{"compound": "LaMg2Zn2", "space_group": "I4/mmm", "system": "-1% biaxial strain in the (110) plane", "method": "HSE", "volume [Å³ per atom]": 23.1}
{"compound": "Si2Ti2Zr", "space_group": "P4/mbm", "method": "PET-OMat-S (machine-learned potential)", "volume [Å³ per atom]": 16.4}
{"compound": "AtFrO8S2", "space_group": "C2/m", "method": "r²SCAN", "volume [Å³ per atom]": 19.7}
{"compound": "La5Si3O13", "space_group": "P63/m", "method": "r²SCAN", "volume [Å³ per atom]": 14.2}
{"compound": "GeRu2Zr", "space_group": "Fm-3m", "method": "r²SCAN", "volume [Å³ per atom]": 15.2}
{"compound": "As4Ga2MgSn", "space_group": "I-42m", "method": "TM", "volume [Å³ per atom]": 24.7}
{"compound": "AuLaO8SSe", "space_group": "P3m1", "method": "GGA-PBEsol", "volume [Å³ per atom]": 15.8}
{"compound": "Mo3WSSe7", "space_group": "Pm", "method": "GFN1-xTB (tight binding)", "remark": "doubtful: it relaxed to a cell whose proportions differ from the given one's by over 8%", "volume [Å³ per atom]": 19.4}
{"compound": "PdSe2", "space_group": "Pa-3", "system": "at 6 GPa", "observed": "PdSe2 (Pbca) at ambient pressure: volume = 21.20 Å³/atom (diffraction)", "method": "r²SCAN", "volume [Å³ per atom]": 19.1}
{"compound": "Ca3PdAs2", "space_group": "Pnma", "method": "r²SCAN", "volume [Å³ per atom]": 24.1}
{"compound": "reidite (ZrSiO4)", "space_group": "I41/a", "system": "at 10 GPa", "observed": "ZrSiO4 (I41/a) at ambient pressure: volume = 9.81 Å³/atom (diffraction)", "method": "r²SCAN", "volume [Å³ per atom]": 9.5}
{"compound": "BiO3Y", "space_group": "R3c", "method": "r2SCAN+rVV10", "volume [Å³ per atom]": 15.5}
{"compound": "AuCuHgS4Si", "space_group": "I-4", "method": "HISS", "volume [Å³ per atom]": 20.5}
{"compound": "CsNa2S4Sb", "space_group": "I-42m", "method": "GGA-PBEsol", "volume [Å³ per atom]": 29.3}
{"compound": "IrNiO6Sr2", "space_group": "I4/m", "method": "r²SCAN", "volume [Å³ per atom]": 12.1}
{"compound": "beta-O3Te", "system": "+1% uniaxial strain along [0001]", "observed": "unstrained O3Te (R-3c): volume = 11.35 Å³/atom (diffraction)", "method": "GGA-PBEsol", "volume [Å³ per atom]": 11.7}
{"compound": "Sc4Pt7Si2", "space_group": "Pbam", "method": "r²SCAN", "volume [Å³ per atom]": 16.2}
{"compound": "Mg3Si2Y3Zn", "space_group": "P-62m", "method": "GGA-PBEsol", "volume [Å³ per atom]": 21.0}
{"compound": "Pd6Zn", "space_group": "R-3m", "method": "r²SCAN", "volume [Å³ per atom]": 14.8}
{"compound": "AgBC4N4", "space_group": "P-43m", "system": "-1.6% biaxial strain in the (001) plane", "method": "PET-OMat-S (machine-learned potential)", "volume [Å³ per atom]": 19.1}
{"compound": "AgSrY", "space_group": "I4mm", "method": "r²SCAN", "volume [Å³ per atom]": 32.0}
{"compound": "Al4Ir3Pt9", "space_group": "Amm2", "method": "GGA-PBEsol", "volume [Å³ per atom]": 14.4}
{"compound": "Cr2NbO24P6Ti3", "space_group": "P1", "method": "r2SCAN+U", "volume [Å³ per atom]": 12.7}
{"compound": "AgNi2S4", "space_group": "P2/m", "system": "-2.4% biaxial strain in the (001) plane", "method": "PET-OMat-S (machine-learned potential)", "volume [Å³ per atom]": 16.9}
{"compound": "CdAsP", "space_group": "I212121", "method": "HSE", "volume [Å³ per atom]": 23.9}
{"compound": "γ-Cl2Pd", "observed": "Cl2Pd (Pnnm): volume = 23.33 Å³/atom (diffraction)", "method": "optPBE-vdW", "volume [Å³ per atom]": 23.3}
{"compound": "C6Hf2Nb7", "space_group": "P1", "method": "PET-OMAD-S (machine-learned potential)", "volume [Å³ per atom]": 13.1}
{"compound": "barite-type BaO4Se", "observed": "volume = 15.63 Å³/atom (293 K, diffraction)", "method": "r²SCAN", "volume [Å³ per atom]": 15.8}
{"compound": "Ag2TiF6", "space_group": "P-31m", "method": "MS2", "volume [Å³ per atom]": 14.5}
{"compound": "AgGa2V", "space_group": "P4/mmm", "method": "AM05", "volume [Å³ per atom]": 14.8}
{"compound": "F15LiTiV2", "space_group": "R3c", "method": "r2SCAN+U+rVV10", "volume [Å³ per atom]": 11.8}
{"compound": "Ga3LaTe6", "space_group": "I4/mcm", "method": "r2SCAN+rVV10", "volume [Å³ per atom]": 32.6}